Cs2U3Se8 (C2/m) by r²SCAN+rVV10 → total ms (with SOC) 1.87 μB per formula unit
Y(CO3)2 (I-42d) by r2SCAN → resistivity × MFP, worst axis 144 ×10⁻¹⁶ Ω m², charge-current spin polarization Pj -100 %
Ta2W3Si10 (I4/mmm), gap: HSE06, wavelength: 365, period: 100, width: 30, height: 150 by Meep, on r²SCAN → WGP ER (λ = 365 nm) 65.7 dB, wire-grid polarizer transmittance at 365 nm 57 %
alphaII-vanadyl phosphate, interstitial hydrogen atom (H_i) by r²SCAN+rVV10 with HSE06 band edges (remark: further charges may be stable) → PL band width W(300 K) for hole capture by the 0 state 0.66 eV
In3Se4 (R-3m) by PBEsol → ρ(300 K) for 8 nm × 8 nm wire 65.6 μΩ-cm
FeSeO4 (iron(II) selenate) (Cmcm) by HSE06 → high-frequency dielectric constant 3.27, refractive index 1.81, optical birefringence 0.046, reflectivity below the band gap 0.083, electronic dipole polarizability 7.78 Å³ per formula unit
BaIn4Ge2 (P4_2/mnm) by r2SCAN → magnitude of CQ(In) 78.1 MHz, highest pure quadrupole resonance frequency of indium 13.0 MHz, EFG tensor eigenvalue Vzz for Ge -8.60 ×10²¹ V/m², EFG asymmetry (Ge) 0.02, magnitude of CQ(Ge) 40.7 MHz, highest pure quadrupole resonance frequency of germanium 6.79 MHz
SrYCuTe3 (P21/m) by r²SCAN+rVV10 → stiffness matrix element C46 -0.2 GPa
CaNiP2 (I-4m2) by r2SCAN → imaginary part of the interband dielectric function at 3 eV 7.6, imaginary part of the interband dielectric function at 5 eV 7.2
La2NiPtO6 (P2_1/c) by HSE06 → calculated minimum vertical gap between the valence and conduction bands 3.55 eV, calculated band gap including spin-orbit coupling 3.37 eV
AlB2-type chromium diboride by revPBE+D3 → B0 280 GPa; vs observed: bulk modulus 230 GPa (powder, high-pressure X-ray diffraction)
MgIr2Ge (Cmcm) by r2SCAN → imaginary part of the interband dielectric function at 3 eV 11, imaginary part of the interband dielectric function at 5 eV 9.8
β-gallium oxide, complex formed by a substitutional lithium impurity at the gallium site and a substitutional lithium impurity at the gallium site (Li_Ga–Li_Ga) by PBE0 (remark: the host may rearrange around Li_Ga–Li_Ga(+1)) → binding energy (positive if bound) for Li_Ga× + Li_Ga• -> (Li_Ga–Li_Ga)• 2.02 eV
La3Pt4In4 (Immm) by r2SCAN → mean atoms-in-molecules (AIM) charge on La 1.57 e, mean atoms-in-molecules (AIM) charge on Pt -1.53 e, mean atoms-in-molecules (AIM) charge on In 0.35 e
RbK2NaCl4 (Cmcm) by r²SCAN with spin–orbit coupling → hole-band spin splitting 0.00 meV, valence-band linear Rashba/Dresselhaus spin-splitting coefficient 0.00 eV Å, spin-splitting energy ΔE (CB) 0.00 meV, conduction-band spin-splitting constant α 0.00 eV Å
LiNbO3-type MgTiO3 (R3c), Mg on Ti's site by r²SCAN with HSE06 band edges → number of singly occupied orbitals in the +1 charge state 1, number of singly occupied orbitals in the 0 charge state 0.00, number of singly occupied orbitals in the -1 charge state 1, number of singly occupied orbitals in the -2 charge state 0.00
La2Pt9Ga16 (Immm) by r2SCAN → number of electrons in occupied 5d states per La atom 2.1, occupied La 5d band centre relative to EF -2.84 eV, number of electrons in occupied 4f states per La atom 0.2, occupied La 4f band centre relative to EF -1.88 eV, number of electrons in occupied 5d states per Pt atom 8.9, occupied Pt 5d band centre relative to EF -3.96 eV
La3NiRh6Pt2 (R-3m) by r2SCAN → calculated bandgap 0.0 eV
ThGa2 (I41/amd) by r2SCAN → number of electrons in occupied 6d states per Th atom 2.8, occupied Th 6d band centre relative to EF -2.30 eV, number of electrons in occupied 5f states per Th atom 0.4, occupied Th 5f band centre relative to EF -1.82 eV, number of electrons in occupied 4s states per Ga atom 0.9, occupied Ga 4s band centre relative to EF -7.37 eV
CaCd3O4 (Cmmm) by r2SCAN → hull distance 3 meV atom⁻¹, atomisation energy per atom 3.84 eV atom⁻¹, crystal density 6.95 g/cm³
Ag2ZnSnS4 (I-42m) by HSE06 → calculated smallest valence-to-conduction band gap at the same k-point 1.397 eV
Mn2BiTe (P-6m2) by r2SCAN → volume per atom 25 Å³/atom
GdZnPO (R-3m) by r2SCAN → splitting between the top valence band and the next same-spin band 0.00 eV
KAuH2Cl8 (P-1) by r²SCAN+rVV10 shifted to the HSE06 gap → long-wavelength limit of the optical refractive index n∞ 1.85, high-frequency dielectric constant 3.41, index of refraction at 589 nm 1.92, birefringence Δn at long wavelengths 0.274, birefringence value (Δn) at λ = 589 nm 0.326, νd 15